Q: What does r²SCAN give for TaMnNi2 (P4/mmm, tetragonal)?
A: The Ta 5d PDOS per atom integrated over occupied states is 4.2, the centre of gravity of the occupied Ta 5d states with respect to the Fermi energy is -3.28 eV, the Mn 3d PDOS per atom integrated over occupied states is 5.8, the centre of gravity of the occupied Mn 3d states with respect to the Fermi energy is -2.44 eV, the Ni 3d PDOS per atom integrated over occupied states is 8.8 and the centre of gravity of the occupied Ni 3d states with respect to the Fermi energy is -2.53 eV.

Task: estimate the r²SCAN+rVV10 result for HfTe2(0001) [P-3m1] with a NdZn(111) [Pm-3m] overlayer.
Answer: work of separation W_sep 1.24 J m⁻², smallest cross-interface atomic separation 3.06 angstrom and ΔΦ (NdZn relative to HfTe2) -2.29 eV

Task: estimate the rVV10 result for silver tungsten sulfide (I-42m, tetragonal) (ε_[100] = +2%, uniaxial).
Answer: theoretical min. direct gap 1.611 eV

Q: What does r²SCAN give for La3CuZn3 (Imm2, orthorhombic) (remark: metallic, and in good metals electrons carry most of the heat)?
A: The K/G is 3.48, the longitudinal wave velocity is 3.10 km/s, the S-wave velocity V_S is 1.41 km/s, the average speed of sound is 1.59 km/s, the Debye temperature T_D is 163 K and the theoretical minimum κ_L is 0.39 W/m-K.

Task: estimate the r²SCAN result for Zr2Ni6Zn (P-3m1, trigonal).
Answer: imaginary dielectric function ε_2 (interband only) at 0.5 eV 72, imaginary dielectric function ε_2 (interband only) at 0.75 eV 53, imaginary dielectric function ε_2 (interband only) at 1 eV 44, imaginary dielectric function ε_2 (interband only) at 1.25 eV 36, imaginary dielectric function ε_2 (interband only) at 1.5 eV 37 and imaginary dielectric function ε_2 (interband only) at 2 eV 25

Q: What does r²SCAN give for Tl2UTe2O8 (P-1, triclinic)?
A: The average QTAIM atomic volume of Tl is 30.9 Å3, the average QTAIM atomic volume of U is 14.3 Å3, the average QTAIM atomic volume of Te is 20.7 Å3 and the average QTAIM atomic volume of O is 15.7 Å3.

Q: What does r²SCAN give for CsAgC2 (P4_2/mmc, tetragonal)?
A: The average QTAIM atomic volume of Cs is 42.2 Å3, the average QTAIM atomic volume of Ag is 36.4 Å3 and the average QTAIM atomic volume of C is 18.9 Å3.

Task: estimate the r²SCAN result for TiMoIr6 (P4/mmm, tetragonal).
Answer: Mo quadrupolar coupling magnitude 0.373 MHz and max. NQR freq. (Mo) 0.112 MHz

Q: What does r²SCAN+rVV10 give for BaZrO3(110) [Pm-3m] with a TiO2(110) [P4_2/mnm] overlayer, lattice match 2?
A: The work of separation W_sep is 0.988 J m⁻², the smallest cross-interface atomic separation is 1.78 angstrom and the interface dipole Δ is 1.04 eV.

Q: What does r²SCAN give for Sr3CaRhO6 (R-3c, rhombohedral)?
A: The average QTAIM atomic volume of Sr is 16.3 Å3, the average QTAIM atomic volume of Ca is 11.8 Å3, the average QTAIM atomic volume of Rh is 10.7 Å3 and the average QTAIM atomic volume of O is 14.1 Å3.

Task: estimate the GGA-PBEsol result for Ta3W2V (P4/mmm, tetragonal).
Answer: DOS within ~0.2 eV of E_F 1.013 states/eV per atom

Task: estimate the r²SCAN+U+rVV10 result for Mn3PtO8 (R-3m).
Answer: constant-volume specific heat capacity at 298 K 0.423 kJ/(kg K)

Q: What does r²SCAN give for Ag3Mg2USe6 (C2/m)?
A: The density-of-states mass of conduction electrons is 2.8 mₑ, the CB effective density of states at 300 K is 1.2e+20 per cm³, the energy distance to the next-lowest conduction band with the same spin orientation is 0.02 eV, the hole effective mass m_h* is 1.1 mₑ, the hole density-of-states effective mass is 3.0 mₑ and the effective valence band density of states (300 K) is 1.3e+20 per cm³.

Task: estimate the r²SCAN shifted to the HSE06 gap result for Ba2CuO3 (Immm, orthorhombic).
Answer: RI (long-wavelength limit) 2.24, electronic dielectric constant 5.03, refractive index at a wavelength of 589 nm 2.48, optical anisotropy Δn in the long-wavelength limit 0.747, birefringence Δn at 589 nm 1.205 and E_onset (direct absorption, α = 1/μm) 3.08 eV

Task: estimate the r²SCAN+rVV10 result for Mo3Te2Se4 (Cm, monoclinic).
Answer: theoretical band gap 1.01 eV

Q: What does r²SCAN give for wurtzite GaAs (P63mc)?
A: The powder d_eff is 52.1 pm/V, the largest nonlinear optical coefficient d with fundamental and second harmonic polarised in the same direction is 119 pm/V and the Miller's ratio is 0.051 pm/V.

Q: What does r²SCAN+rVV10 give for the (001) surface of HfGaSb (P4/nmm)?
A: The vacuum work function is 4.38 eV.

Q: What does r²SCAN+rVV10 give for Ba3TaNbCrO9 (P3m1)?
A: The net spin moment is 0.13 μB per atom.

Task: estimate the PBE0 result for N on O's site next to Ta on Zr's site in monoclinic ZrO2 (P21/c).
Answer: (+5/+3) transition level above the valence band 1.60 eV, (+3/0) transition level above the valence band 1.96 eV and (0/−1) acceptor level above the valence band 5.32 eV

Task: estimate the r²SCAN+rVV10 result for Ni8PtGa18S36 (C2/m, monoclinic).
Answer: density 4.15 g/cc, energy relative to competing phases 24 meV/atom and cohesive energy (E_coh) 4.07 eV/atom

As measured, NaN3 (R-3m) has an electronic permittivity of 2.2, a refractive index of 1.38 (in the basal plane) and a size of the birefringence of 0.36 (at 589 nm).
Task: estimate the HSE result for sodium azide (C2/m, monoclinic).
Answer: electronic dielectric constant 2.33, refractive index 1.53, Δn 0.426, reflectance R (hν < E_g) 0.043 and electronic polarizability 4.10 Å³ per formula unit

Task: estimate the GGA-PBEsol result for AgSnSeF (P4/nmm, tetragonal).
Answer: hole eff. mass (directional harmonic avg.) 0.404 mₑ

Q: What does r²SCAN + SOC give for electron carriers in TaRhGe (Pnma, orthorhombic) (remark: The undoped crystal's own electrons and holes change the coefficient by 10 μV/K or more up to 10²⁰ per cm³ at 300 K, up to 10²¹ at 600 K and up to 10²¹ at 900 K, and the second set's often at heavier doping and lower temperature too. Those values, of which some even have their sign reversed, hang on the overlap, and on giving electrons and holes the same relaxation time. HSE06 gives these bands no gap)?
A: The peak relaxation-time-normalized power factor at 300 K is 2.1 ×10¹⁰ W/(m K² s), the peak relaxation-time-normalized power factor at 600 K is 2.7 ×10¹⁰ W/(m K² s) and the peak relaxation-time-normalized power factor at 900 K is 2.5 ×10¹⁰ W/(m K² s).

Task: estimate the r²SCAN result for Sr2ZnMoN4 (Pmmn, orthorhombic).
Answer: m_h* (∥ a) 1.2 mₑ, m_h* (∥ c) 2.7 mₑ and m_h* along b 5.1 mₑ

Task: estimate the SevenNet-l3i5 (machine-learned potential) result for CaLa2GeO (P4/mmm).
Answer: bulk modulus B 60 GPa

Task: estimate the r²SCAN with HSE06 band edges result for a Cl-on-O substitution in BaTe2O6 (Cmcm, orthorhombic) (Wyckoff site 4c, atomic coordinates 0, 0.73, 0.25).
Answer: number of unpaired spins in charge state +1 0.00, number of unpaired spins in charge state 0 1 and number of unpaired spins in charge state -1 0.00

Q: What does r²SCAN give for YNbN2 (P6_3/mmc, hexagonal) (T/K = 300)?
A: The κ_L along a is 97 W/m-K, the lattice thermal conductivity along the b axis is 97 W/m-K and the c-axis phonon thermal conductivity k_ph is 59 W/m-K.

Q: What does r²SCAN with HSE06 band edges give for a N-on-O substitution in BiSnSbO6 (P-31c, trigonal) (at the chemical potential limit most favorable to the defect)?
A: The formation energy for E_F in the middle of the band gap is 2.80 eV.

Measurements on BaSn2S3 (P21/m) find a volume of 26.70 Å³/atom (diffraction).
Task: estimate the TM result for BaSn2S3 (P-3m1, trigonal).
Answer: cell volume per atom 27.0 Å^3/atom

Task: estimate the r²SCAN result for Ca3MgGa2 (P4/mmm, tetragonal).
Answer: ε′(633 nm) -8.0 and imaginary part of the dielectric function at 633 nm 11

Q: What does r²SCAN give for NaLaNiH6 (P3m1, trigonal)?
A: The NN Ni–H separation is 1.65 angstrom, the NN Na–H separation is 2.41 angstrom and the NN La–H separation is 2.47 angstrom.

Task: estimate the r²SCAN result for SiPN3 (Cc, monoclinic).
Answer: single-crystal elastic constant C11 256 GPa, single-crystal elastic constant C12 76.4 GPa, single-crystal elastic constant C13 29.5 GPa, single-crystal elastic constant C22 409 GPa, single-crystal elastic constant C23 53.9 GPa and single-crystal elastic constant C33 373 GPa